S3 Te1 Ti2 in P3m1, under 4 GPa pressure by PBEsol+DMFT => calculated energy band gap 0.00 eV
Mg1 Pb1 Se3 Sn1 in P3m1 by r2SCAN => harmonic mean of the directional hole effective masses 0.182 m_0, Hill-averaged shear modulus G$_H$ 29.33 GPa, isotropic Young's modulus in the Voigt–Reuss–Hill (VRH) scheme 75.02 GPa, elastic constant C$_{11}$ 89.45 GPa, elastic constant C$_{12}$ 37.10 GPa
Ba2 Ni1 Pt3 Sn4 in P-4m2 by r2SCAN => lightness in the CIE L*a*b* color space 80, a* -1, b* (CIELAB color) 11, CIELAB chroma C* 11
ScF3 in Pm-3m, F vacancy by HSE06 => (0/+) thermodynamic transition level above the valence band edge 7.23 eV, donor ionization energy (0/+) 1.57 eV, acceptor ionization energy (-/0) 8.32 eV, (-/0) thermodynamic transition level below the conduction band edge 0.48 eV
Fe1 Mg2 Y2 in I4/mmm by r2SCAN => reflectance dip wavelength 580 nm, reflectance at the dip 56 %
KCu4P3 in R-3m by PBEsol => DOS within ~0.2 eV of E$_F$ 0.447 states/eV per atom
B15 Gd2 K7 O30 Sr1 in R32 by r2SCAN => principal EFG component V$_{zz}$ at the Sr site -12.1 ×10²¹ V/m², asymmetry parameter of the electric field gradient at Sr 0.00, size of the Sr NMR quadrupolar coupling C$_Q$ 89.6 MHz, highest Sr NQR frequency 14.9 MHz, principal EFG component V$_{zz}$ at the Gd site -8.95 ×10²¹ V/m², asymmetry parameter of the electric field gradient at Gd 0.00
C9H7NO2 in P21 by r²SCAN+rVV10 => average volume per atom 9.3 Å^3/atom; vs experimental value: volume = 10.46 Å³/atom (294 K, diffraction)
half-Heusler ScPdSb by HSE06 => calculated direct band gap 1.42 eV
NbP (001) [I4$_1$md]/NiWO$_4$ (010) [P2/c] by r²SCAN+rVV10 => closest atomic contact across the interface 2.05 Å
Au3Bi5Sb in P31m by r²SCAN+rVV10 => DOS at E$_F$ 0.47 per eV per atom
Ni7 O8 in Fm-3m by r²SCAN+U => E$_f$ -1.17 eV/atom
Al1 Ni1 Pd1 Pt1 in Pmmm by r2SCAN => NN Ni–Pd separation 2.63 Å, NN Pt–Al separation 2.63 Å
Al2 As3 In4 Sb3 in P-4m2 by HSE06 => calculated energy band gap 0.50 eV
Gd3NbO7 in C2221 by r2SCAN => C11 173 GPa, C12 78.4 GPa, C13 103 GPa, C22 275 GPa, C23 112 GPa, C33 298 GPa
Be1 K1 S4 U1 in P2$_1$/m by HSE06 => calculated direct band gap 0.91 eV